Computed values

compound & space group & functional & electronic band gap at the r2SCAN+SOC level [eV] & experiment \\
\hline
Sr2OI2 & Ibam & r2SCAN+SOC & 3.53 & - \\
NaOH·4H2O & C2 & r2SCAN+SOC & 5.28 & - \\
Cs3SiTe3 & C2/m & r2SCAN+SOC & 1.99 & - \\
BiInWO6 & P-31c & r2SCAN+SOC & 1.59 & - \\
Cu6GeWSe8 & P63mc & r2SCAN+SOC & 0.61 & Cu6GeWSe8 (hexagonal): band gap 1.59 eV (polycrystal) \\
AgMg2InS4 & Cm & r2SCAN+SOC & 1.05 & - \\
Ba4BiSbO & Cmcm & r2SCAN+SOC & 0.51 & - \\
CsSr2TaO5 & Immm & r2SCAN+SOC & 3.84 & - \\
CaAgScCl6 & P-31c & r2SCAN+SOC & 3.16 & - \\
SrSF & C2/m & r2SCAN+SOC & 3.01 & - \\
orthorhombic zinc germanium nitride & - & r2SCAN+SOC & 2.30 & band gap 3.2 eV (powder, diffuse reflectance at room temperature) \\
Se2O2F2 & C2 & r2SCAN+SOC & 1.66 & - \\
CsCuSnF6 & P312 & r2SCAN+SOC & 0.48 & - \\
YCuTeS & R-3m & r2SCAN+SOC & 1.21 & - \\
C15H8F2O & Pmn21 & r2SCAN+SOC & 2.74 & - \\
C12H14CuF3O2 & P-1 & r2SCAN+SOC & 2.41 & - \\